Calculated properties

When CsTaN<sub>2</sub> (space group I-42d, No. 122) is calculated with an independent-particle absorption spectrum (r²SCAN+rVV10, shifted to HSE06's gap), the birefringence Δn at 589 nm is 0.009, the n(589 nm) is 2.48 and the theoretical blueshift of the optical absorption onset from the electronic band gap is 0.08 eV.

We ran DFT-PBEsol on wurtzite InN (space group P63mc) (+2.4% uniaxial strain along [11-20]) and found that its strain averaged over the two transverse directions is -0.786 %.

We ran DFT-PBEsol on B<sub>2</sub>AlSb<sub>3</sub> (space group I-4m2, No. 119) and found that its theoretical band-gap energy is 0.18 eV.

Experiment gives PrTiO3 (phase not stated) an ordered moment of 1.35 μB (for Pr, 7 K, neutron diffraction) and a saturation moment per atom of 0.1 μB (4.2 K, net moment of non-collinear magnetic structure, magnetization). When orthorhombic perovskite PrTiO<sub>3</sub> is calculated with DFT-PBE (remark: 4f moments left out), the maximum local magnetic moment is 0.47 μ_B, the magnetic polarization J is 0.00 T, the absolute value of the spin polarization at E<sub>F</sub> is 0.0 % and the energy of the lowest non-ferromagnetic order relative to the ferromagnetic state is -8 meV per magnetic atom.

When SrPbF<sub>4</sub> (space group P4/mmm, No. 123) is calculated with DFT-PBEsol, the average volume per atom is 16.5 Å3/atom.

When ScOF (space group Imma, No. 74) is calculated with DFT-HSE06, the net spin moment is 0.00 μ_B/atom.

When WRe2Ni2Os (space group Pmma) is calculated with DFT-r2SCAN, the net spin moment is 0.00 μ_B/atom.

We ran DFT-PBEsol on α-GeTe (space group R3m) (+2.4% biaxial strain in the (0001) plane, other dimensions held) and found that its theoretical minimum direct band gap is 0.551 eV.

We ran r²SCAN+D4 on ScZr<sub>3</sub>Cl<sub>4</sub> (space group C2/m, No. 12) and found that its calculated density is 4.16 g/cm³ and its electronic density of states at the Fermi level N(E<sub>F</sub>) is 0.087 per eV per atom.

We ran DFT-PBEsol on RuO2 (space group P42/mnm) and found that its second-order elastic constant C<sub>33</sub> is 579.0 GPa, its second-order elastic constant C<sub>44</sub> is 115.4 GPa and its Poisson's ratio (Hill) is 0.346.

We ran SevenNet-0+D3(BJ) (machine-learned potential) on an isolated sheet of In<sub>2</sub>SeS (space group R3m, No. 160) (2L) and found that its cleaving energy is 0.31 J/m2.

Measurements on CaCO3 (R-3c) find a volume of 12.23 Å³/atom (298 K, diffraction). We ran DFT-PBE on CaCO<sub>3</sub> (space group R32, No. 155) and found that its average volume per atom is 12.8 Å3/atom.

We ran DFT-r2SCAN on SiB4O8 (space group R3) and found that its calculated density is 1.22 g/cm³, its decomposition energy (negative if stable) is 56 meV/atom and its E<sub>coh</sub> is 6.61 eV atom⁻¹.

We ran DFT-HSE06 on CaHf2O3F4 (space group R-3m) and found that its theoretical E<sub>g</sub>^dir is 5.82 eV, its calculated density is 7.00 g/cm³ and its decomposition energy (negative if stable) is 198 meV/atom.

We ran DFT-r2SCAN on Ca<sub>2</sub>Fe<sub>3</sub>O<sub>3</sub>S<sub>2</sub> (space group P4/mmm, No. 123) and found that its calculated density is 4.35 g/cm³, its E<sub>coh</sub> is 5.00 eV atom⁻¹ and its electronic density of states at the Fermi level N(E<sub>F</sub>) is 0.246 per eV per atom.

We ran HSE (33% exact exchange) defect energies in mass action on GaSb grown in a hydrogen ambient (10^−3 bar, 400 °C, anion share 0.4) with Zn at a doping level of 10^18.2 cm⁻³ and given a post-growth anneal at 350 °C (remark: in holes, at the solubility limit) and found that its common logarithm of the doping limit per cubic centimetre is 20.14.

We ran DFT-HSE06 on Li<sub>8</sub>Sb<sub>2</sub>O<sub>8</sub>(O<sub>2</sub>) (space group P-1, No. 2) and found that its theoretical band-gap energy is 4.96 eV.

We ran DFT-PBE on LaCo3NiB4 (space group P2) and found that its formation energy per atom is -0.42 eV atom⁻¹.

We ran DFT-r2SCAN on CsLuZnS<sub>3</sub> (space group Cmcm, No. 63) and found that its net spin moment is 0.00 μ_B/atom.

We ran r²SCAN+U on La<sub>2</sub>NiMnO<sub>6</sub> (space group C2/m, No. 12) and found that its formation energy per atom is -2.84 eV atom⁻¹.

When K2AgBi (space group P63/mmc) is calculated with r²SCAN+rVV10, the formation energy per atom is -0.33 eV atom⁻¹.

When SrIrH<sub>7</sub> (space group P2<sub>1</sub>2<sub>1</sub>2<sub>1</sub>, No. 19) is calculated with DFT-HSE06, the theoretical band-gap energy is 4.19 eV.

We ran PBEsol with the coupling to phonons on CaAu (space group Cmcm, No. 63) and found that its electronic heat capacity coefficient γ<sub>el</sub> is 4.30 mJ/(mol K²).

When TiSi<sub>2</sub>O<sub>6</sub> (space group I4/mmm, No. 139) is calculated with DFT-PBE, the net spin moment is 0.00 μ_B/atom.

We ran r²SCAN+U on Sr2ScUO6 (space group Fm-3m) and found that its theoretical E<sub>g</sub>^dir is 2.84 eV.

We ran DFT-r2SCAN on MnCu (space group P4/mmm) and found that its calculated density is 7.60 g/cm³, its E<sub>coh</sub> is 3.62 eV atom⁻¹ and its electronic density of states at the Fermi level N(E<sub>F</sub>) is 0.361 per eV per atom.

We ran PET-OMat-S+D3(BJ) (machine-learned potential) on an isolated sheet of Hf<sub>2</sub>N<sub>2</sub>ClBr (space group R3m, No. 160) (layer number N = 1) and found that its cleaving energy is 0.31 J/m2.

As measured, HfO2 (phase not stated) has an electronic permittivity of 4 (from refractive index squared). We ran DFT-PBEsol on HfO2 (space group P42/nmc) and found that its average ε<sub>∞</sub> is 5.133.

Experimentally, Hf0.5Zr0.5O2 (ferroelectric orthorhombic, Pca21) has a static permittivity of 40 (film, 10 nm, C-V measurement). We ran DFT-PBEsol on HfZrO<sub>4</sub> (space group Cmmm, No. 65) (pressure: 8 GPa) and found that its ε<sub>s</sub> is 27.5.

We ran DFT-HSE06 on Cs2Pa(O2)F5 (space group C2/c) and found that its theoretical E<sub>g</sub>^dir is 4.60 eV.

When Li<sub>3</sub>P (space group R3m, No. 160) is calculated with LAK, the net spin moment is 0.00 μ_B/atom.

We ran DFT (LDA) on CaMg2C3N6 (space group C2/m) and found that its formation energy per atom is -0.89 eV atom⁻¹.